HSE06 gives AlPS₄ (P4̄2c) a calculated band gap Eg of 3.73 eV.

PBEsol predicts that Li₂PdPt (Imm2) has an electron-phonon resistivity at 300 K of 4.2 μΩ-cm.

r²SCAN+rVV10 gives CdMn₂S₄ (I4₁/amd) a volume of 19.9 Å3/atom.

r²SCAN gives Y₂Rh₃Zn₁₄ (R3̄m) a volume of 15.6 Å3/atom.

r²SCAN gives FeScO₂(OH)₂ (P2₁) a magnetic moment of 0.00 μB/atom.

r²SCAN gives Li2HfTaO4 (I-4m2) a calculated band gap Eg of 0.00 eV.

r²SCAN predicts that ScNbB₃ (Cmcm) has a ρ of 5.38 g/cm³, a cohesive energy Ec of 6.67 eV atom⁻¹ and a DOS(EF) of 0.29 per eV per atom.

VASP (PBE+U) gives Na–O in 400 nm of Ga18In18N36, doped to 3e16 cm⁻³ a defect level above the VBM of 0.9177 eV, a log10 of the SRH recombination lifetime of -8.99 s, a Voc of 1.11 V and a decimal logarithm of the dark-current density Jd of -11.0 A/cm².

rev-vdW-DF2 predicts that BN (Fmm2) (under biaxial strain of +3% in the (010) plane) has a volume of 9.5 Å3/atom. When unstrained BN (F-43m) is measured, the volume is 5.91 Å³/atom (diffraction).

PBE gives Ga₂Ge (I4/mcm) (remark: doubtful: it includes the strain energy of another functional's geometry) a formation energy of 0.13 eV atom⁻¹.

PBE predicts that ZrHf2NbN4 (Cmmm) (-1.2% uniaxial strain along [010]) has a density of states N(E) averaged over approximately EF ± 0.2 eV of 0.362 states/eV per atom, an E_strain of 2.907 meV atom⁻¹ and a longitudinal stress in uniaxial tension (+) or compression (−) of -7.032 GPa.

r²SCAN predicts that Ca₂TiReO₆ (P2₁/m) has a calculated Eg^dir of 1.34 eV.

PBEsol gives RuAl₆ (R3̄) a lowest zone-centre optic mode frequency (negative when imaginary) of 141.6 1/cm, a basal-plane ρe-ph at room temperature of 19.89 μΩ-cm, a c-axis ρe-ph at room temperature of 19.04 μΩ-cm, a total EPC strength λ of 0.290 and a mean free path of electrons at room temperature of 12.56 nm.

r²SCAN+rVV10 predicts that the (011) surface plane of RaSeS (Fmmm) has an E_surf of 0.53 J m-2.

r²SCAN+U gives KPdCrF₆ (Imma) a volume of 15.4 Å3/atom.

r²SCAN predicts that Ni2Ga3 (P-3m1) (+1% biaxial strain in the (0001) plane) has a volume of 13.8 Å3/atom. In the lab, unstrained Ni2Ga3 (P-3m1) shows a volume of 13.89 Å³/atom (diffraction).

PBE gives TaVC (P3m1) (remark: without LO-TO splitting) a highest-frequency Γ mode without LO–TO splitting of 649 1/cm.

HSE06@PBE predicts that HGaO₂ (Pnnm) (in the unit cell of HAlO₂) has a calculated lowest direct bandgap of 6.487 eV. When HGaO2 (Pnma) is measured, the band gap is 5.27 eV (film).

r²SCAN gives InOsO₄ (P2₁2₁2) a maximum local magnetic moment of 1.14 μ_B, a μ0M of 0.00 T and a ferromagnetic stabilization energy relative to the lowest competing magnetic order of -203.4 meV per magnetic atom.

SevenNet-l3i5 (machine-learned potential) gives Hf₂ZrTiN₄ (I4̄m2) a lowest zone-centre optic mode frequency (negative when imaginary) of 125.1 1/cm.

r²SCAN predicts that RbAuF₄ (I4/mcm) has a ρ of 5.23 g/cm³, an E_compound − E_competing phases of -100 meV atom⁻¹ and a cohesive energy Ec of 3.24 eV atom⁻¹. Experiment gives it a density of 5.25 g/cm³ (KBrF4 type, powder, X-ray density).

r²SCAN gives Cs2CoH5 (Fmm2) a formation energy of -0.09 eV atom⁻¹.

a calculation of effective masses (r²SCAN on HSE06's structure, without spin-orbit coupling) predicts that LiGaGe₂O₆ (R3) has a mh* along the lightest direction of 2.82 m_0, a highest hole effective mass in any crystal direction of 3.25 m_0, a vertical energy spacing from the valence band edge to the next band below of 0.15 eV, a minimum energy separation to the next conduction band for states near the CBM of 3.56 eV and a minimum energy spacing between the highest and second-highest valence bands near the band edge of 0.03 eV.

r²SCAN gives double perovskite Sr2FeIrO6 (C2/m) a calculated band gap Eg of 0.00 eV.